{"formula": "zinc-blende InAs", "sg": "F-43m", "case": "B on As's site, in the growth that favours it most", "xc": "r²SCAN+rVV10 with HSE06 band edges", "remark": "further charges may be stable", "formation energy with Fermi level at valence band top (charge 0) [eV]": 3.02, "formation energy with Fermi level at valence band top (charge -1) [eV]": 3.13, "formation energy with Fermi level at valence band top (charge -2) [eV]": 3.42}
{"formula": "Pr2Ta3O8Se2", "sg": "Pnnm", "xc": "r2SCAN", "hole mass (along b) [m_e]": 41, "hole mass (along a) [m_e]": 46}
{"formula": "ZnSiAsP", "sg": "I212121, no. 24", "case": "Si antisite on the Zn site, at the allowed chemical potentials that minimize its formation energy", "xc": "r²SCAN with HSE06 band edges", "formation energy with Fermi level in mid gap [eV]": 1.32}
{"formula": "ferroelectric orthorhombic HfO2", "case": "substitutional Ta impurity at the Hf site", "xc": "HSE06", "remark": "some electrons of Ta_Hf(-3) may be the host's own; some electrons of Ta_Hf(-4) may be the host's own", "transition level above valence band (-3/-4) [eV]": 5.53, "transition level below conduction band (-3/-4) [eV]": 0.56}
{"formula": "Y2MgIr2", "sg": "Immm, no. 71", "case": "neutral Y vacancy", "xc": "r2SCAN", "change of the net moment by a vacancy [μB]": 0.00}
{"formula": "LiMn2O4", "sg": "C2/m", "xc": "r²SCAN+U", "energy above hull [meV/atom]": 3, "density [g/cm³]": 4.26, "expt.": "LiMn2O4 (spinel, Fd-3m): density 4.1 g/cm³"}
{"formula": "TeO3", "sg": "Pnma, no. 62", "xc": "DD-RSH-CAM with spin-orbit coupling", "computed band gap [eV]": 4.16, "expt.": "TeO3 (VF3-type rhombohedral (phase I, beta-TeO3), R-3c): band gap 3.25 eV (powder)"}
{"formula": "Nb2V3P2", "sg": "C2/m, no. 12", "xc": "r2SCAN", "permittivity at 633 nm (ε1)": -0.17, "permittivity at 633 nm (ε2)": 25}